GGA-PBEsol gives ordered Ta0.5Nb0.5N [P-6m2] (remark: without LO-TO splitting) a top optical phonon of 617 cm⁻¹. r2SCAN meta-GGA predicts that SrIn4 [Pnnm] has a net moment of 0.0 μB per atom. r2SCAN meta-GGA predicts that lead metatantalate [R3m] has a calculated band gap of 3.1 eV. Measurements on Pt (Fm-3m) find a plasma energy of 5.1 eV. GGA-PBE gives fcc platinum a density of states within about 0.2 eV of the Fermi level of 1.909 states/eV per atom, a mean Fermi velocity of 3.996 10⁵ m/s, a Drude plasma energy (mean over directions) of 8.433 eV and a resistivity times mean free path, ρλ (mean over directions) of 3.595 10⁻¹⁶ Ω m². GGA-PBE predicts that Ta3Co [Fm-3m] has a largest atomic moment of 0.70 μB, a magnetisation of 0.08 T, a size of the spin polarisation at Fermi level of 5 % and a lead of parallel spins over the best other order of 7 meV per magnetic atom. PBEsol+DMFT at 600 K with a fixed double counting gives SrCo2H6 [Fd-3m] a magnetic ions' share of the states at the poorer edge of the gap by DMFT, taken as 0 if there is no gap or a wide band sets it of 0.0 %. r²SCAN+rVV10, for the best-conducting or the mean polarisation gives ZnInN [P4/nmm] an energy of the lowest plasmon for the best-conducting or the mean polarisation of 10.85 eV. r2SCAN meta-GGA predicts that Dion–Jacobson layered perovskite CsLaNb2O7 has a bulk modulus of 83 GPa. PET-OMAD-S (machine-learned potential) predicts that rock-salt hafnium carbide [Fm-3m] (+3% uniaxial strain along [001], other dimensions held) has an energy relative to the unstrained cell of 15.85 meV/atom and a uniaxial stress, positive in tension of 13.29 GPa. r2SCAN meta-GGA gives ThRu2Si2 [I4/mmm] a density of 9.43 g/cm³, a cohesive energy of 6.56 eV/atom and a states at Fermi level of 0.45 per eV per atom. isotropic Eliashberg theory in PBEsol predicts that CuGaAl [F-43m] has a superconducting temperature by isotropic Eliashberg theory of 0.0 K. PBEsol with the coupling to phonons predicts that Sc3TlB [Pm-3m] has a Sommerfeld coefficient γ of 20.47 mJ/(mol K²). Experiment gives Nb2O5 (phase not stated) a density of 4.55 g/cm³ and a cohesive energy of 6.85 eV per atom (atomization enthalpy at 298 K, from measured heats, thermochemical cycle). r2SCAN meta-GGA predicts that niobium pentoxide [I41/amd] has a density of 4.56 g/cm³, an energy above competing phases of 17 meV/atom and a cohesive energy of 6.74 eV/atom. r²SCAN, from the Fermi surface predicts that LuOsB2 [Pnma] has a mean plasma frequency of 1.91 eV. HSE06 hybrid DFT gives TlAlSe2 [I4/mcm] a net moment of 0.0 μB per atom. r2SCAN meta-GGA gives Cs2KNiF6 [Fm-3m] a density of 4.47 g/cm³, an energy above competing phases of -23 meV/atom and a cohesive energy of 3.91 eV/atom. In experiments on bulk CuAlSe2 (I-42d), the band gap is 2.67 eV (295 K). r²SCAN+D3(BJ)-ATM gives the (110) surface of chalcopyrite CuAlSe2 [I-42d] (8.0 Å film) a calculated smallest direct gap of 1.966 eV. Measurements on BeTe (F-43m) find a hole mobility of 20 cm²/(V s) (zincblende, 298 K). PBEsol on HSE06 bands+SOC gives BeTe [F-43m] an electron mobility at 300 K (mean over directions) of 448.4 cm²/(V s) and a hole mobility at 300 K (mean over directions) of 608.1 cm²/(V s). GGA-PBE gives YRu2Ge2 [I4/mmm] a density of 8.07 g/cm³, an energy above competing phases of -66 meV/atom, a cohesive energy of 5.67 eV/atom and a states at Fermi level of 0.55 per eV per atom. Experimentally, TlGaS2 (monoclinic layered, C2/c) has a band gap of 2.46 eV (300 K). HSE06 hybrid DFT gives TlGaS2 [C2/c] a calculated band gap of 2.5 eV. r²SCAN+rVV10 gives CuPt2AuS3 [Imma] a net moment of 0.0 μB per atom. r2SCAN meta-GGA gives Sc6Sn2B3 [I4/mmm] a density of 4.32 g/cm³, an energy above competing phases of 324 meV/atom, a cohesive energy of 4.90 eV/atom and a states at Fermi level of 0.50 per eV per atom. When unstrained Ti2Ga (P63/mmc) is measured, the volume is 16.15 Å³/atom (diffraction). DFT-LDA predicts that Ti2Ga [P63/mmc] (-3% biaxial strain in the (0001) plane) has a volume of 14 Å³ per atom. GGA-PBE predicts that Li2NiTiO4 [Imma] has a largest atomic moment of 1.32 μB, a magnetisation of 0.00 T and a lead of parallel spins over the best other order of -309 meV per magnetic atom. r2SCAN meta-GGA gives TiCrCSi [R3m] a volume of 12 Å³ per atom. r²SCAN+rVV10 predicts that ScSCl [Pmmn] has an energy of formation of -2.3 eV per atom. r²SCAN+rVV10 gives the (10-11) surface of Cd2OCl2 [P-3m1] a surface energy of 0.3 J/m². r²SCAN+rVV10 gives CsLuTe2 [R-3m] a volume of 37 Å³ per atom. Experimentally, Li2Te (Fm-3m) has a density of 3.39 g/cm³ (fluorite, X-ray) and a cohesive energy of 2.97 eV per atom (heats of formation). r2SCAN meta-GGA predicts that antifluorite Li2Te [Fm-3m] has a density of 3.40 g/cm³, an energy above competing phases of -254 meV/atom and a cohesive energy of 3.00 eV/atom. As measured, ZrCl4 (P2/c) has a volume of 27.82 Å³/atom (diffraction). r²SCAN+D4 gives zirconium tetrachloride [Fdd2] a volume of 26 Å³ per atom. r2SCAN meta-GGA predicts that YFeCoH6 [R3m] has a largest atomic moment of 1.78 μB, a magnetisation of 0.00 T and a lead of parallel spins over the best other order of -24 meV per magnetic atom. r2SCAN meta-GGA predicts that lithium cadmium vanadate [Cmcm] (temperature: 300) has a lattice thermal conductivity in its best direction at 300 K by the Boltzmann equation in r2SCAN of 6.28 W/(m K), a mean lattice thermal conductivity with one isotope of each element at 300 K by the Boltzmann equation in r2SCAN of 5.72 W/(m K), a share of the heat-carrying phonons' scattering that is by four-phonon collisions at 300 K by the Boltzmann equation in r2SCAN of 8 %, a free path beyond which half of the heat is carried at 300 K by the Boltzmann equation in r2SCAN of 34.9 nm, a lattice thermal conductivity along a at 300 K by the Boltzmann equation in r2SCAN of 6.28 W/(m K) and a lattice thermal conductivity along b at 300 K by the Boltzmann equation in r2SCAN of 4.56 W/(m K).